Calculated properties

cubic perovskite SrPdH3 | DFT-PBE | density: 5.75 g/cm³ | energy above competing phases: -112 meV/atom | cohesive energy: 2.94 eV/atom | states at Fermi level: 0.14 per eV per atom
CuScO2 (space group R-3m), on the lattice of CuInO2 | DFT (LDA) (remark: doubtful) | hole mass (harmonic mean over directions): 0.986 m_e
ScMg2 (space group Fd-3m) | DFT (r2SCAN) | density: 2.22 g/cm³ | cohesive energy: 2.48 eV/atom | states at Fermi level: 1.034 per eV per atom
monoclinic CsCr5Te2S6 (space group C2/m) | DFT (r2SCAN) | density: 4.53 g/cm³ | energy above competing phases: 19 meV/atom | cohesive energy: 3.88 eV/atom
tetragonal CsFeF4 (space group P4/mmm) | hybrid DFT (HSE06) | volume: 17 Å³ per atom
delafossite CuCoO2, temperature: 300, grain: 20 | DFT (r2SCAN) | share of the heat-carrying phonons' scattering that is by four-phonon collisions at 300 K by the Boltzmann equation in r2SCAN: 12 % | free path beyond which half of the heat is carried at 300 K by the Boltzmann equation in r2SCAN: 138.7 nm
orthorhombic ZrTi2N3 (space group Immm) | DFT-PBEsol | density of states within about 0.2 eV of the Fermi level: 0.424 states/eV per atom
LiBe2AlS4 (space group I-42m) | G₀W₀@r2SCAN | least direct gap by G0W0 from r2SCAN: 5.13 eV | excess of the least direct gap over the band gap by G0W0 from r2SCAN: 0.00 eV
double perovskite Ba2YSbO6 (space group Fm-3m) | a calculation of effective masses (r2SCAN on HSE06's structure, without spin-orbit coupling) | mean hole mass: 2.18 mₑ | density-of-states mass of the electrons: 0.43 mₑ | electron mass in the lightest direction: 0.44 mₑ | electron mass in the heaviest direction: 0.44 mₑ | electrons' distance to the next band at their edge: 0.41 eV | density-of-states mass of the holes: 7.17 mₑ
rock salt strontium selenide, under biaxial strain of -2.4% in the (001) plane | hybrid DFT (HSE06) | calculated band gap: 2.9 eV [expt.: unstrained SrSe (NaCl type, Fm-3m): optical gap 3.73 eV (300 K, absorption edge)]
cubic PbHfF6 (space group Fm-3m) | DFT (r2SCAN) | volume: 22 Å³ per atom
rorisite (CaFCl) (space group P4/nmm), under biaxial strain of +1.5% in the (001) plane | DFT-PBEsol | mean electron mass: 0.63 electron masses
orthorhombic Rb2CaSnPo4 (space group Cmc21) | r2SCAN+rVV10 | volume: 40 Å³ per atom
hexagonal FrV3O6(TeO3)2 (space group P63) | DFT (r2SCAN) | net moment: 0.0 μB per atom
hexagonal TlScSe2 (space group P63/mmc), element: Tl | r2SCAN+rVV10, harmonic | frequency of the lowest optical phonon at the zone's centre by r2SCAN with dispersion forces (negative if imaginary): 31 cm⁻¹ | highest phonon at Γ without the LO shift by r2SCAN: 302 cm⁻¹ | lowest phonon among the waves that double the cell (negative if imaginary) by r2SCAN: 18 cm⁻¹ | most imaginary phonon (negative, or 0 if there is none) by r2SCAN: 0 cm⁻¹ | top of the phonon spectrum by r2SCAN: 303 cm⁻¹ | mean phonon frequency by r2SCAN: 124 cm⁻¹
tetragonal Ba2Cd (space group I4/mmm) | r2SCAN+rVV10 | energy of formation: -0.3 eV per atom
tetragonal AlBP2 (space group P-4m2) | HSE06@PBE | calculated smallest direct gap: 1.463 eV
KSbO2 (space group Pbcm) | r2SCAN+rVV10 | energy of formation: -1.7 eV per atom
rhombohedral (H3O)PbI3 (space group R3) | DFT (r2SCAN) | net moment: 0.0 μB per atom
tetragonal TlBI4 (space group I41/amd) | DFT (r2SCAN) | net moment: 0.0 μB per atom
orthorhombic YSBr (space group Pmmn) | hybrid DFT (HSE06) | calculated least direct gap: 3.88 eV
rhombohedral Bi2Te2Se (space group R-3m), two-dimensional (2D) nanosheet, layer count 3 | HSE06@PBE | calculated band gap: 0.6 eV [expt.: bulk Bi2Te2Se (kawazulite, rhombohedral tetradymite-type, R-3m): band gap 0.3 eV (single crystal, 295 K, infrared reflectance with Kramers-Kronig analysis)]
Cr2S3 (space group R-3c) | r2SCAN+rVV10 | volume: 17 Å³ per atom
orthorhombic Ta2O3F4 (space group Cmcm) | hybrid DFT (HSE06) | volume: 15 Å³ per atom